## V3AuN (space group Imma)
DFT-r2SCAN results
worst-axis ρ$_{0λ}$: 44.5 ×10⁻¹⁶ Ω m²

## CuBS2 (space group I-42d), +1% biaxial strain in the (110) plane
MS-PBEl results
computed energy band gap: 2.02 eV
experiment: CuBS2 (I-42d): optical gap = 3.61 eV (at an unstated temperature, by diffuse reflectance, on a powder)

## yellow-phase RbSnI$_3$
a photodiode's simulation (drift-diffusion, with HSE06's gap and AMSET on r2SCAN's bands) results
remark: for evenly absorbed light, since the calculation absorbs none
photodiode 3 dB bandwidth: 0.32 GHz
saturation photocurrent density: 115.3 A/cm²

## tetragonal Sr$_2$Au$_3$Zn$_5$ (space group P$\bar{4}$m2)
DFT-r2SCAN results
worst-axis ρ$_{0λ}$: 32.9 ×10⁻¹⁶ Ω m²

## monoclinic SnMo$_3$SSe$_7$ (space group Pm)
DFT (LDA) results
remark: doubtful: it includes the strain energy of another functional's geometry
formation energy from the elements: -0.46 eV per atom

## rhombohedral Ba$_4$SrIn$_2$ (space group R$\bar{3}$m)
DFT-r2SCAN results
⟨V$_{Bader}$⟩(Ba): 38.7 Å^3
⟨V$_{Bader}$⟩(Sr): 27.9 Å^3
⟨V$_{Bader}$⟩(In): 66.8 Å^3

## NbNi6Al (space group Pm-3m)
DFT-r2SCAN results
rigidity modulus: 110 GPa
modulus of elasticity: 282 GPa

## tetragonal WRu$_3$ (space group I4/mmm)
DFT-r2SCAN results
Im ε$_{inter}$ at ħω = 3 eV: 28
Im ε$_{inter}$ at ħω = 5 eV: 10